DFT results

crystal, symmetry, case, theory, average volume per atom [Å^3/atom], measured
Cu5MnSn2, Amm2, -, r²SCAN, 14.5, -
Ta5Ge3, I4/mcm, -, r²SCAN, 16.5, -
GePd2SiTi2, Pmc21, -, PBEsol, 14.8, -
FrCdCmTe3, Cmcm, -, r²SCAN+rVV10, 38.5, -
FeB-type titanium monosilicide, -, -, r²SCAN, 14.7, -
Bi2Ga7P2Sb3, R3m, at 4 GPa, optPBE-vdW, 26.5, -
ordered Al0.5Ga0.5Te, Cm, -, PET-MAD-S 1.6+D3(BJ) (machine-learned potential), 31.0, -
palladium ditelluride, P-3m1, -, r²SCAN+rVV10, 24.5, "volume = 23.90 Å³/atom (113 K, diffraction)"
AlCaMg, Imma, -, r²SCAN, 24.3, -
Ac2Ba3N6Pu, C2/m, -, r²SCAN, 20.1, -
ordered SnSe0.5Te0.5, R-3m, -, PBEsol, 28.6, -
IrCu2, P-62m, -, r²SCAN+rVV10, 12.8, -
Hf2Ir3Ti, Immm, -, r²SCAN, 16.9, -
hcp Li, P63/mmc, -, HSE06, 20.7, "volume = 21.34 Å³/atom (78 K, diffraction)"
scheelite-type calcium tungstate, -, -1% uniaxial strain along [001], MACE-MPA-0 (machine-learned potential), 13.6, unstrained CaWO4 (I41/a): volume = 13.03 Å³/atom (diffraction)
AuLiO2Te2Y2, P-4m2, +1.6% uniaxial strain along [100], PET-OMat-S (machine-learned potential), 20.3, -
Co2GaGe, Fm-3m, -, optB88-vdW, 12.2, -
SrAl2, P4/nmm, -, r²SCAN, 26.3, -
Ba3Bi4Zn3, C2/c, -, r²SCAN, 34.1, -
Cu7In, Fm-3m, -, HSE06, 13.2, -
Ag5Al4, Immm, +1.2% biaxial strain in the (010) plane, r²SCAN, 16.5, -
CrNa2Te6Ti2, P-1, -, r²SCAN+rVV10, 27.8, -
PoSSr2, P4/mmm, -, r²SCAN+D3(BJ)-ATM, 33.8, -
Ba4Cu3O7, Cmmm, -, r²SCAN+U, 16.7, -
Ag2SrTe2, C2/c, -, r²SCAN, 31.3, -
Bi2BrLaO4, P4/mmm, +0.8% uniaxial strain along [100], vdW-DF3-opt1, 18.3, -
GeNi4O8V, I-4m2, -, r²SCAN+U, 10.1, -
CsLi2P, R-3m, -, PET-MAD-S 1.6 (machine-learned potential), 25.4, -
BaNiO6Re, C2, -, r²SCAN+U, 14.5, -
chalcopyrite copper aluminum diselenide, I-42d, +1.5% uniaxial strain along [110], LC-ωPBE, 21.3, unstrained CuAlSe2 (I-42d): volume = 21.54 Å³/atom (diffraction)
C18H32CuN2O16, P-1, -, r²SCAN+rVV10, 8.4, -
AmBa2O6Ru, Fm-3m, -, r²SCAN, 14.9, -